Mo2Sn3Sb (Fmm2) | LDA | ΔEf: -0.01 eV atom⁻¹
Ta3Mn(110) slab (P4/mmm), slab thickness = 8.8 Å | PBEsol | surface energy: 2.84 J/m²
Ba2CoF6 (C2/m) | r2SCAN+U | ΔEf: -3.53 eV atom⁻¹
CeNi3 (P63/mmc) | r2SCAN | plasma energy: 1.81 eV | √⟨v_F²⟩: 1.46 ×10⁵ m/s | electrical resistivity times electron MFP: 24.2 ×10⁻¹⁶ Ω m² | minimum plasma energy ħω_p: 1.60 eV | plasma frequency along the direction where it is highest: 2.17 eV | product of bulk resistivity and mean free path (ρ0λ) along the optimal axis: 18.2 ×10⁻¹⁶ Ω m²
C3H5BrCuN3S (P21/c) | r2SCAN+rVV10 | 1s orbital population per H atom (occupied states): 0.6 | H 1s-band center vs. VBM (occupied states): -7.34 eV | 3p orbital population per S atom (occupied states): 4.4 | S 3p-band center vs. VBM (occupied states): -3.87 eV | 4p orbital population per Br atom (occupied states): 5.6 | Br 4p-band center vs. VBM (occupied states): -2.99 eV
La3Pd3Bi4 (I-43d) | r2SCAN+rVV10 | ΔEf: -0.97 eV atom⁻¹
alpha-Zn2V2O7 (C2/c) | PBEsol | static dielectric constant: 9.9; vs experiment: static permittivity = 9.67 (polycrystal, microwave dielectric measurement)
Ba2RhZn3Ge4 (P-4m2) | r2SCAN | interband ε2 at 3 eV: 9.7 | interband ε2 at 5 eV: 8.5
Hf2Zr2TaS10 (P-3m1), neutral H interstitial, 45-atom cell | optB86b-vdW | density of states within about 0.4 eV of the Fermi energy: 0.301 states/eV per atom
C7H6CuIN4 (C2) | r2SCAN+rVV10 shifted to the HSE06 gap | static refractive index n(0): 1.88 | optical dielectric constant: 3.53 | refractive index n (λ = 589 nm): 1.95 | birefringence Δn at long wavelengths: 0.197 | birefringence (λ = 589 nm): 0.209 | Abbe number: 13
Ca2RuRhSi2 (P-4m2) | r2SCAN | L* (CIELAB colour): 73 | CIE 1976 a* coordinate: 2 | CIE b*: 7 | C* (CIELAB color): 7
Sr4AgZn3(001) slab (Pmm2), Sr termination above Zn, Zn, Sr, Sr and Zn | r2SCAN | electron work function: 2.39 eV
Co2WAl (P4/mmm) | r2SCAN | ΔEf: -0.20 eV atom⁻¹
tetragonal KHF2 | vdW-DF-cx | ΔEf: -2.34 eV atom⁻¹; vs experiment: formation enthalpy = -927.8 kJ/mol (298.15 K, evaluated thermochemical table)
CaAlIn5 (P4/mmm) | PET-MAD-S 1.6 (machine-learned potential) | ΔEf: -0.17 eV atom⁻¹
Ta2WMo3 (Amm2) | PET-MAD-S 1.6 (machine-learned potential) (remark: without LO-TO splitting) | maximum zone-center phonon frequency (no LO-TO splitting): 217 cm⁻¹
Zn2CrN3 (Cmc21) | r2SCAN+SOC | m_orb(Cr) for M ∥ b: -0.011 μ_B | orbital moment of Cr for c-axis magnetisation: -0.012 μ_B
Y2TiNiCu2Al3 (Amm2) | HSE12s | atomic volume: 17.6 A^3/atom
Mg5Al(OH)13·4H2O (P1) | r2SCAN+rVV10 | electron effective mass m* (in-plane): 1.2 m₀ | electron density-of-states effective mass: 1.0 m₀ | 300 K effective density of conduction-band states NC: 2.6e+19 per cm³ | energy offset of the second conduction band from the first: 1.03 eV | hole effective mass: 2.8 m₀ | intralayer hole effective mass: 1.9 m₀
Nb3Mo3B4 (Amm2) | r2SCAN | unscreened free-carrier plasma energy ħω_p: 4.24 eV | minimum unscreened plasma energy over polarizations: 3.96 eV | lowest plasmon excitation energy: 23.75 eV | solar absorptance of an opaque sample: 41 % | visible light transmission (VLT) through a 10 nm film: 16 % | hyperbolic window width: 0.00 eV
C6H8N2NiO4S (Cmcm) | r2SCAN+rVV10 | net magnetization: 0.00 μB per atom
V4MnFe3 (P4/mmm) | r2SCAN | maximum ρλ over the transport axes: 21.3 ×10⁻¹⁶ Ω m² | degree of transport spin polarisation: 71 %
Ca3Ir2Zn9 (Immm) | r2SCAN | mean Ca Bader volume: 13.5 Å3 | mean Ir Bader volume: 23.8 Å3 | mean Zn Bader volume: 17.8 Å3
film of 1T'-MoTe2(001) on Li2Te(110), fit 2 | r2SCAN+rVV10 with HSE06 band edges (remark: this method failed a lab check: a barrier's change between two metals on one substrate) | n-type barrier height: 2.11 eV | p-type barrier height: 0.808 eV